Simulation summary

Compound  Symmetry  System  Theory  Remark  Result  experiment
(100) AgCu7P8N16 surface  I-4  -  r2SCAN meta-GGA  -  work function φ 5.26 eV  -
C42H24N16Se2  P-1  -  r2SCAN+D3(BJ)  -  E_f 0.14 eV atom⁻¹  -
BaRu4Sn6  I-42m  -  r2SCAN meta-GGA  -  bulk elastic modulus 113 GPa  -
MoIrAu  P21/m  -  DFT (PBEsol)  -  E_f 0.02 eV atom⁻¹  -
amorphous Ta0.51Ti0.28Al0.16Nb0.05Ox  -  -  r2SCAN+rVV10  a learned potential made the glass; this method failed its lab check; its conductivities tend to be low  Allen–Feldman κ at 600 K 0.949 W m-1 K-1  -
Mo2(PO4)3  P-1  -  r2SCAN+U  -  single-crystal elastic constant C44 57.5 GPa; single-crystal elastic constant C55 54.0 GPa; single-crystal elastic constant C66 52.1 GPa; single-crystal elastic constant C14 -5.0 GPa; single-crystal elastic constant C15 -4.2 GPa; single-crystal elastic constant C16 -0.1 GPa  -
Ba2Bi2O5  P21/c  -  r2SCAN meta-GGA  -  bulk elastic modulus 48 GPa  -
Zr2Ti6CrMn6Fe9  R-3m  -  r2SCAN meta-GGA  -  shear modulus G 84 GPa; modulus of elasticity 203 GPa  -
ordered HgS0.5Te0.5  Pmc21  -  DFT (PBEsol)  -  atomic volume 29.7 Å³ per atom  -
LaAg(SO4)2  P-1  -  r2SCAN meta-GGA  -  pressure coefficient of the band gap dE_g/dP 21.2 meV/GPa; theoretical band gap volume deformation potential -1.53 eV; theoretical hydrostatic deformation potential of the lowest direct gap (dE/d ln V) -1.50 eV; bulk modulus 72.4 GPa  -
V3Fe  Fm-3m  V 2p core level, reference: vanadium, in space group 229  r2SCAN meta-GGA  -  BE relative to EF 511.98 eV; XPS chemical shift -0.12 eV; initial-state contribution to the binding energy shift -0.12 eV; screening contribution to ΔEB 0.00 eV  -
BaSr3Ir  Cmc21  -  r2SCAN+rVV10  -  magnetization 0.015 T; P(EF) -2 %  -
La5Bi2O12  C2/m  -  r2SCAN meta-GGA  -  density of states at the Fermi energy 0.12 per eV per atom  -
Cu3Mo2O9  P-1  at 300 K  r2SCAN meta-GGA  -  frequency below which phonons contribute 90% of κL in 100 nm grains 292 cm⁻¹  -
AgBiCr2O8  I-4  -  r2SCAN meta-GGA  -  theoretical density 6.10 g/cc  -
Mo3Nb3Pt2  R32  -  LAK  doubtful: the average over energy may be far from the value at the Fermi level itself, and can even change the other way  density of states within about 0.2 eV of the Fermi energy 0.995 states/eV per atom  -
CaPd3Cu2  P6/mmm  -  r2SCAN meta-GGA  -  net magnetization 0.00 μB/atom  -
BaNi2Rh  Pmmn  -  r2SCAN meta-GGA  -  mean Bader basin volume V_Bader of Ba 28.1 Å3; mean Bader basin volume V_Bader of Ni 15.8 Å3; mean Bader basin volume V_Bader of Rh 23.0 Å3  -
SnTe  Pnma  at 4 GPa  MS1  -  density of states within about 0.2 eV of the Fermi energy 0.071 states/eV per atom  -
C14H12CuN8S2  C2/c  -  r2SCAN+rVV10  -  number of electrons in occupied 3d states per Cu atom 9.2; occupied Cu 3d band center relative to the valence band maximum -2.75 eV; number of electrons in occupied 2p states per C atom 2.6; occupied C 2p band center relative to the valence band maximum -5.47 eV; number of electrons in occupied 2p states per N atom 3.5; occupied N 2p band center relative to the valence band maximum -5.08 eV  -
SrPdCu  P-6m2  -  r2SCAN meta-GGA  metallic, and in good metals electrons carry most of the heat  ratio of bulk to shear moduli (K/G) 2.39; compressional wave velocity 3.88 km/s; transverse sound velocity 2.01 km/s; average sound speed v_avg 2.25 km/s; Debye temperature (ΘD) 237 K; minimum lattice thermal conductivity κ_min 0.55 W m-1 K-1  -
O3-NaTiS2  R-3m  -  r2SCAN meta-GGA  -  Im ε_inter at ħω = 0.5 eV 19; Im ε_inter at ħω = 0.75 eV 7.8; Im ε_inter at ħω = 1 eV 4.1; Im ε_inter at ħω = 1.25 eV 1.2; Im ε_inter at ħω = 1.5 eV 0.38; Im ε_inter at ħω = 2 eV 0.65  -
witherite (BaCO3)  -  -  r2SCAN meta-GGA  without LO-TO splitting  highest-frequency Γ mode without LO–TO splitting 1522 cm⁻¹  highest zone-centre phonon = 1520 cm⁻¹ (unpolarised Raman)
Ta6W5Ru  Immm  -  MACE-MPA-0 (machine-learned potential)  -  G_VRH 114.5 GPa; E_VRH 305.6 GPa; νH 0.335; longitudinal sound velocity vl (polycrystalline) 5.174 km/s; shear sound speed (polycrystalline) 2.577 km/s; elastic-constant Debye temperature TD 335.4 K  -